Calculated properties

[MACE-MPA-0 (machine-learned potential)] Cu3AgCd2Si2S4Te4 (C2, #5): formation energy from the elements = -0.31 eV atom⁻¹
[r2SCAN] Ge2AsSe (R-3m): formation energy from the elements = 0.04 eV atom⁻¹
[r2SCAN+U] GdMo5O8 (P21/c, #14): formation energy from the elements = -1.99 eV atom⁻¹
[r2SCAN+rVV10] Tl3Bi3USe8 (R-3m): formation energy from the elements = -0.69 eV atom⁻¹
[r2SCAN] Ta2Zn4N (P3): formation energy from the elements = -0.40 eV atom⁻¹
[r2SCAN] RhCuZn2 (P4/mmm, #123): formation energy from the elements = -0.36 eV atom⁻¹
[r2SCAN+rVV10] Pu2OSeBr2 (Pmc21): formation energy from the elements = -2.35 eV atom⁻¹
[r2SCAN+U] orthorhombic Y2Mo3O12 (Pbcn, #60): formation energy from the elements = -2.62 eV atom⁻¹
[r2SCAN+rVV10] CsZr3N4 (P63/mmc, #194): formation energy from the elements = -1.62 eV atom⁻¹
[r2SCAN] Zr6RuBi2 (P-62m): formation energy from the elements = -0.45 eV atom⁻¹
[PET-MAD-S 1.6 (machine-learned potential)] Ga3AlN3Sb (Pm, #6): formation energy from the elements = -0.42 eV atom⁻¹
[r2SCAN] Pd2AlBi (P4/mmm, #123): formation energy from the elements = -0.50 eV atom⁻¹
[r2SCAN] GaAl2P3 (Immm): formation energy from the elements = -0.25 eV atom⁻¹
[r2SCAN] YTiSi (P4/nmm, #129): formation energy from the elements = -0.74 eV atom⁻¹
[rVV10] ZrMoSe3Te (P3m1, #156): formation energy from the elements = -0.67 eV atom⁻¹
[OFR2] β-brass (CuZn) (Pm-3m): formation energy from the elements = -0.10 eV atom⁻¹; vs lab value: formation enthalpy -23.9 kJ/mol
[LDA] Ti6Ni16Ge7 (Fm-3m, #225): formation energy from the elements = -0.56 eV atom⁻¹
[r2SCAN] Co9Si4B2 (I-42m, #121): formation energy from the elements = -0.34 eV atom⁻¹
[r2SCAN] Pb3HgS4 (P1, #1): formation energy from the elements = -0.53 eV atom⁻¹
[r2SCAN] SrIrIn3Ga (Pmma): formation energy from the elements = -0.47 eV atom⁻¹
[r2SCAN] Fe5Co (Cmmm, #65): formation energy from the elements = -0.09 eV atom⁻¹
[rVV10] Re2S2SeTe (P3m1): formation energy from the elements = -0.05 eV atom⁻¹
[LDA] La2AlSi (Amm2) (remark: doubtful: it includes the strain energy of another functional's geometry): formation energy from the elements = -0.57 eV atom⁻¹
[LDA] Mg3HfZr2Ir3Al3 (Imm2, #44) (remark: doubtful: it includes the strain energy of another functional's geometry): formation energy from the elements = -0.65 eV atom⁻¹
[SCAN+rVV10] BaZrF6 (Cmme): formation energy from the elements = -4.23 eV atom⁻¹
[r2SCAN+rVV10] CuHfTaTe5 (P21/m): formation energy from the elements = -0.56 eV atom⁻¹
[r2SCAN] CaAg2GaAl (Imm2, #44): formation energy from the elements = -0.27 eV atom⁻¹
[r2SCAN+U] Fe5O(PO4)3 (P21/m, #11): formation energy from the elements = -2.08 eV atom⁻¹
[r2SCAN] In2TaO5 (C2/c, #15): formation energy from the elements = -2.33 eV atom⁻¹
[r2SCAN] tetragonal CdP2: formation energy from the elements = -0.20 eV atom⁻¹
[r2SCAN] Sc3Mn (Cmcm, #63): formation energy from the elements = -0.02 eV atom⁻¹
[r2SCAN] CaTaO2N (Pmc21): formation energy from the elements = -2.67 eV atom⁻¹